Compound  Symmetry  experimental value  Method  Result
monoclinic Rb<sub>2</sub>MnMoN<sub>4</sub>  C2  -  r²SCAN  bulk resistivity times mean free path along the axis where the product is largest 219 ×10⁻¹⁶ Ω m²; degree of transport spin polarisation 82 %
olivine LiFePO<sub>4</sub>  -  saturation moment per atom = 0.6286 μB (orthorhombic olivine, single crystal, in a saturating field, 5 K, pulsed-field magnetization)  r2SCAN+U  net spin moment 0.00 μB per atom